[ensemble Monte Carlo (on r2SCAN's valleys corrected by HSE06)] Mg2CdO3 (space group P-3m1, No. 164): maximum electron drift velocity = 2.205 10⁷ cm/s, field strength at which the electron drift velocity rises to 90% of its maximum = 380 kV/cm, longitudinal electron mobility (∥ E, Monte Carlo) = 290 cm2/V·s, average electron energy at 100 kV/cm = 0.057 eV, mean electron velocity over the first 50 nm of travel (E = 100 kV/cm) = 1.18 10⁷ cm/s, electron drift velocity at 100 kV/cm = 1.24 10⁷ cm/s
[r2SCAN+rVV10] KCaGeCl5 (space group C2/c, No. 15): heat of formation = -1.95 eV/atom
[DFT-r2SCAN] Au2Al (space group Cmc21), (010) surface, 17.7 Å film: surface energy σ = 1.21 J/m²
[DFT-r2SCAN] Li3Ni2H7 (space group I4/mmm): plasma frequency = 0.79 eV, Fermi velocity vF (rms) = 2.20 ×10⁵ m/s, ρλ = 187 ×10⁻¹⁶ Ω m², min. plasma freq. = 0.76 eV, maximum plasma frequency = 0.81 eV, resistivity scaling figure of merit ρλ for the best axis = 185 ×10⁻¹⁶ Ω m²
[r2SCAN with HSE06 band edges] MoN/α-Ga2O3(0001) contact (remark: this method failed its lab check): n-type Schottky barrier height = 1.39 eV, p-type Schottky barrier height = 3.23 eV
[WC] Fe2Pt2NiAuCu2 (space group P-4m2, No. 115), m/n superlattice, m = 1, n = 1: net magnetic moment μ = 0.96 μ_B/atom
[DFT-r2SCAN] Ba2Pt4In3Bi (space group P-4m2, No. 115): heat of formation = -0.77 eV/atom
[DFT (LDA)] Ag2GaBO4 (space group I-4, No. 82), Ni_Ag defect (site 2 of 2), 12.5% Ni doping: theoretical occupied-unoccupied gap = 0.000 eV
[r2SCAN with HSE06 band edges] YAg2GaS4 (space group P1), Mg on Ga's site, site 1a at 0.43 0.55 0.52, in the growth that favours it most (remark: further charges may be stable): formation energy with the Fermi level at midgap = -0.66 eV
[r2SCAN+U+rVV10] CaCuF4 (space group I4/mcm, No. 140): mean atomic volume = 12.3 Å³/atom; vs experimental value: volume = 12.43 Å³/atom (diffraction)
[r2SCAN+rVV10] Ba2GaAsO (space group P21/m, No. 11): energy separation ΔE to the next valence band = 0.63 eV
[PET-OMat-S (machine-learned potential)] CaSn2Te3 (space group Immm, No. 71): polycrystalline shear modulus in the Voigt-Reuss-Hill approximation = 21.37 GPa, modulus of elasticity (Hill average) = 54.10 GPa, Hill-averaged Poisson ratio = 0.266, longitudinal wave velocity of the polycrystalline aggregate = 3.488 km/s, polycrystalline shear wave velocity = 1.970 km/s, θD from the mean sound velocity = 203.0 K
[r2SCAN with HSE06 band edges] BaHfN2 (space group P4/nmm, No. 129), V_N defect, Wyckoff site 2c, atomic coordinates 0.25, 0.25, 0.68 (remark: further charges may be stable): PL band width W(300 K) for electron capture by the +2 state = 0.37 eV
[r2SCAN+rVV10] BaCaSe2 (space group P4/nmm, No. 129): magnitude of the Ca quadrupole coupling constant = 2.23 MHz, max. NQR freq. (Ca) = 0.478 MHz
[r2SCAN+rVV10 with HSE06 band edges] HoNiSb(110) covered by HfSi(110) (remark: this method failed a lab check: a barrier's change between two metals on one substrate; 4f levels left out): n-type Schottky barrier height = 0.07 eV, p-type Schottky barrier height = 0.34 eV
[DFT-r2SCAN] LaFe3Ge2 (space group P63/mmc, No. 194): elastic constant C11 = 186 GPa, elastic constant C12 = 98.0 GPa, elastic constant C13 = 53.8 GPa, elastic constant C33 = 156 GPa, elastic constant C44 = 68.0 GPa
[DFT-HSE06] Mg2SnO4 (100) surface (space group P4122, No. 91), top layer Mg (out of Mg2O2), then 2 O, from the bulk band edges: VBM depth below vacuum = 6.92 eV
[r2SCAN+SOC] BiTe2 (space group C2/m, No. 12) (remark: The undoped crystal's own electrons and holes change the coefficient by 10 μV/K or more up to 10¹⁹ per cm³ at 300 K, up to 10¹⁹ at 600 K and up to 10²⁰ at 900 K, and the second set's often at heavier doping and lower temperature too. Those values hang on the gap, and on giving electrons and holes the same relaxation time. r2SCAN usually makes a gap too narrow. HSE06 gives these bands a gap of 0.15 eV): σ/τ at zero doping and T = 300 K = 0.46 ×10¹⁸ per Ω m s, σ/τ at zero doping and T = 600 K = 2.0 ×10¹⁸ per Ω m s, σ/τ at zero doping and T = 900 K = 4.8 ×10¹⁸ per Ω m s
[r2SCAN+rVV10] C14H12BF2NO2 (space group Cc): theoretical band-gap energy = 2.24 eV
[r2SCAN+rVV10] NaSn2IBr4 (space group C2/m, No. 12): mean atomic volume = 30.3 Å³/atom
[r2SCAN+rVV10] Rb3PbCl5 (space group Pnma, No. 62): Bader volume averaged over Rb sites = 27.3 Å3, Bader volume averaged over Pb sites = 24.4 Å3, Bader volume averaged over Cl sites = 33.6 Å3
[DFT-HSE06] ZnSeF (space group C2): theoretical band-gap energy = 2.50 eV
[DFT-r2SCAN] Ba3Sn5 (space group Fdd2, No. 43): N(EF) including spin-orbit coupling = 0.30 per eV per atom
[DFT-HSE06] Cs2CoPd2Se4 (space group Fmmm, No. 69): theoretical band-gap energy = 1.74 eV